First-principles data

Ba₆Ga₅N [R-3c, #167] | r2SCAN meta-GGA | convex hull distance ΔE_hull: 0.0 meV atom⁻¹ | E_coh: 3.17 eV per atom | density of states at the Fermi energy: 0.55 per eV per atom | unenhanced Sommerfeld coefficient γ: 15.5 mJ/(mol K²) | density ρ: 5.21 g/cm³; vs observed: density 5.21 g/cm³ (trigonal, calculated from X-ray cell)
Ba₂MgAg₆Ga [R-3m, #166] | r2SCAN meta-GGA | convex hull distance ΔE_hull: 88 meV atom⁻¹ | E_coh: 2.77 eV per atom | density of states at the Fermi energy: 0.48 per eV per atom | unenhanced Sommerfeld coefficient γ: 11.4 mJ/(mol K²) | density ρ: 6.51 g/cm³
ZrIrIn [P-62m, #189] | r2SCAN meta-GGA | convex hull distance ΔE_hull: 4 meV atom⁻¹ | E_coh: 5.80 eV per atom | density of states at the Fermi energy: 0.29 per eV per atom | unenhanced Sommerfeld coefficient γ: 2.07 mJ/(mol K²) | density ρ: 11.68 g/cm³ | spin-orbit-corrected formation energy per atom: -0.727 eV per atom
Ag3GaBr2F6 [C2/m] | r2SCAN meta-GGA | convex hull distance ΔE_hull: 54 meV atom⁻¹ | E_coh: 3.15 eV per atom | density of states at the Fermi energy: 0.33 per eV per atom | unenhanced Sommerfeld coefficient γ: 9.5 mJ/(mol K²) | density ρ: 5.63 g/cm³
Zr₃Ir [Cmcm, #63] | r2SCAN meta-GGA | convex hull distance ΔE_hull: 46 meV atom⁻¹ | E_coh: 6.58 eV per atom | density of states at the Fermi energy: 1.11 per eV per atom | unenhanced Sommerfeld coefficient γ: 10.44 mJ/(mol K²) | density ρ: 9.13 g/cm³ | spin-orbit-corrected formation energy per atom: -0.526 eV per atom; vs observed: Zr3Ir (I-42m): Sommerfeld coefficient 17.88 mJ/(mol K²) (from the heat capacity, on a polycrystal)
Sc₂AgSn [Fm-3m, #225] | r2SCAN meta-GGA | convex hull distance ΔE_hull: 73 meV atom⁻¹ | E_coh: 4.05 eV per atom | density of states at the Fermi energy: 0.49 per eV per atom | unenhanced Sommerfeld coefficient γ: 4.64 mJ/(mol K²) | density ρ: 6.21 g/cm³ | spin-orbit-corrected formation energy per atom: -0.506 eV per atom
Ba2GaZrTe5 [Cmc21] | r²SCAN+rVV10 | convex hull distance ΔE_hull: 62 meV atom⁻¹ | E_coh: 4.21 eV per atom | density of states at the Fermi energy: 0.32 per eV per atom | unenhanced Sommerfeld coefficient γ: 6.75 mJ/(mol K²) | density ρ: 5.79 g/cm³ | spin-orbit-corrected formation energy per atom: -1.316 eV per atom
Zr₂CrPt₉ [P4/mmm, #123] | r2SCAN meta-GGA | convex hull distance ΔE_hull: 8 meV atom⁻¹ | E_coh: 6.35 eV per atom | density of states at the Fermi energy: 0.68 per eV per atom | unenhanced Sommerfeld coefficient γ: 19.1 mJ/(mol K²) | density ρ: 17.39 g/cm³ | spin-orbit-corrected formation energy per atom: -0.822 eV per atom